{"formula": "B1 SrTe", "case": "+0.8% (001) biaxial strain", "xc": "DFT-LDA", "hole mass (harmonic mean over directions) [m_e]": 0.314, "energy relative to the unstrained cell [meV/atom]": 1.354, "mean in-plane stress, positive in tension [GPa]": 0.797}
{"formula": "rhombohedral AuS2Ti", "sg": "R-3m, no. 166", "xc": "r²SCAN", "computed band gap [eV]": 0.00}
{"formula": "monoclinic GaH3Na", "sg": "P21/c, no. 14", "xc": "r²SCAN", "mean energy to give off all its H2 [eV per molecule]": 0.38, "mass that it can give off as H2 [%]": 3.16}
{"formula": "wurtzite BeO", "sg": "P63mc", "case": "at 3 GPa", "xc": "DFT-LDA", "computed band gap [eV]": 8.18, "observed": "BeO (wurtzite, P63mc) at ambient pressure: band gap = 10.59 eV"}
{"formula": "PtGaGe", "sg": "P4/nmm", "xc": "r2SCAN, for the best-conducting or the mean polarisation", "energy of the lowest plasmon for the best-conducting or the mean polarisation [eV]": 16.38}
{"formula": "orthorhombic AlLi5O4", "sg": "Pmmn, no. 59", "xc": "GGA-PBEsol", "density [g/cm³]": 2.26, "observed": "AlLi5O4 (phase not stated): density = 2.22 g/cm³"}
{"formula": "NaTl-type LiZn", "sg": "Fd-3m, no. 227", "xc": "GGA-PBEsol", "bulk modulus [GPa]": 48}
{"formula": "rhombohedral As2Sn2Sr", "sg": "R-3m, no. 166", "xc": "r2SCAN with spin-orbit coupling", "inversion energy by r2SCAN (negative if inverted) [eV]": -0.10}
{"formula": "tetragonal AlLiO6Si2", "sg": "I-4, no. 82", "xc": "r2SCAN+D4", "density [g/cm³]": 2.58, "energy above competing phases [meV/atom]": 56, "observed": "AlLiO6Si2 (spodumene, C2/c): density = 3.18 g/cm³ (single crystal)"}
{"formula": "orthorhombic CoPtSi2", "sg": "Pmn21, no. 31", "xc": "GGA-PBEsol", "density [g/cm³]": 9.718, "mean distance to the nearest neighbour [Å]": 2.324, "lattice constant a [Å]": 3.425, "lattice constant b [Å]": 5.256, "lattice constant c [Å]": 5.888, "mean distance from the Co site to its 10 nearest neighbours [Å]": 2.559}
{"formula": "ThIrAl", "sg": "P-62m", "xc": "r2SCAN with the coupling to phonons", "Sommerfeld coefficient γ in r2SCAN [mJ/(mol K²)]": 4.97}
{"formula": "hexagonal AsCrNi", "sg": "P-62m, no. 189", "case": "spin-unpolarized", "xc": "r²SCAN", "density [g/cm³]": 8.41, "cohesive energy [eV/atom]": 3.67, "states at Fermi level [per eV per atom]": 1.10}
{"formula": "tetragonal B4H16U", "sg": "I422, no. 97", "xc": "r2SCAN+rVV10", "energy of formation [eV per atom]": -0.14}
{"formula": "GdPtHgMg", "sg": "F-43m", "case": "on the lattice of GdPtHgCd", "xc": "GGA-PBE", "density of states within about 0.2 eV of the Fermi level [states/eV per atom]": 0.631, "mean Fermi velocity [10⁵ m/s]": 6.508, "spin polarisation near the Fermi level [%]": -6.39, "largest spin moment on one atom [μB]": 6.807}
{"formula": "hexagonal CeF6K2", "sg": "P-62m, no. 189", "xc": "r2SCAN+rVV10", "net moment [μB per atom]": 0.00}
{"formula": "NiAs-type CrSb", "xc": "MACE-MPA-0 (machine-learned potential)", "volume [Å³ per atom]": 21.2, "observed": "volume = 19.88 Å³/atom (diffraction)"}
{"formula": "orthorhombic KTe", "sg": "Cmcm, no. 63", "xc": "r2SCAN+rVV10", "energy of formation [eV per atom]": -0.98}
{"formula": "monoclinic CuMnMoO5", "sg": "C2/c, no. 15", "xc": "r2SCAN+U", "density [g/cm³]": 4.67}
{"formula": "Fe4Co3Ir", "sg": "Im-3m", "case": "double counting: fixed, kelvin: 600", "xc": "PBEsol+DMFT at 600 K with a fixed double counting, paramagnetic", "paramagnet's gap by DMFT [eV]": 0.0, "paramagnet's largest lasting local moment along one axis by DMFT [μB]": 2.5, "largest instantaneous local moment along one axis by DMFT [μB]": 2.75}
{"formula": "tetragonal BrCl4Cs", "sg": "I4/mcm, no. 140", "xc": "HSE", "computed band gap [eV]": 3.36}
{"formula": "rhombohedral CY2", "sg": "R-3m, no. 166", "case": "-3% (0001) biaxial strain", "xc": "GGA-PBEsol", "resistivity at 300 K [μΩ cm]": 37.9, "observed": "unstrained CY2 (R-3m): resistivity = 217 μΩ cm (polycrystal, 300 K)"}
{"formula": "DyNiAl", "sg": "P-62m", "xc": "r²SCAN", "density [g/cm³]": 7.72, "energy above competing phases [meV/atom]": 7, "states at Fermi level [per eV per atom]": 0.77}
{"formula": "rhombohedral N2SiZn", "sg": "R-3m, no. 166", "case": "-1.6% (0001) biaxial strain", "xc": "GGA-PBE", "volume [Å³ per atom]": 8.6}
{"formula": "W2Te3Se", "sg": "P-1", "xc": "r2SCAN+rVV10", "net moment [μB per atom]": 0.00}
{"formula": "tetragonal AgBi2La", "sg": "P4/nmm, no. 129", "xc": "r²SCAN", "density [g/cm³]": 9.63, "energy above competing phases [meV/atom]": -28, "cohesive energy [eV/atom]": 3.53, "states at Fermi level [per eV per atom]": 0.28}
{"formula": "orthorhombic Cs3O4Sb", "sg": "Pmmn, no. 59", "xc": "r²SCAN", "volume [Å³ per atom]": 25.5}
{"formula": "CeTaN3", "sg": "Pnma", "xc": "r²SCAN", "density [g/cm³]": 9.54, "cohesive energy [eV/atom]": 6.80}
{"formula": "CsSrCl3", "sg": "Pm-3m", "case": "on the lattice of CsCdCl3", "xc": "mBJ", "computed smallest direct gap [eV]": 7.156}
{"formula": "CdCl2", "sg": "R-3m", "case": "sheet, 2 layers", "xc": "MACE-MPA-0+D3(BJ) (machine-learned potential)", "cleavage energy [J/m²]": 0.21}
{"formula": "tetragonal Fe4O11Sr4", "sg": "P4/mmm, no. 123", "xc": "r2SCAN+U", "net moment [μB per atom]": 0.00}
{"formula": "Mg2FeO4", "sg": "C2/c", "case": "double counting: following, kelvin: 600", "xc": "PBEsol+DMFT at 600 K, paramagnetic", "gap of the paramagnet by DMFT [eV]": 1.3, "paramagnet's largest lasting local moment along one axis by DMFT [μB]": 3.9, "largest instantaneous local moment along one axis by DMFT [μB]": 3.98}
{"formula": "rhombohedral B2Pt3", "sg": "R-3c, no. 167", "xc": "r²SCAN", "density [g/cm³]": 16.41, "cohesive energy [eV/atom]": 6.13, "states at Fermi level [per eV per atom]": 0.13}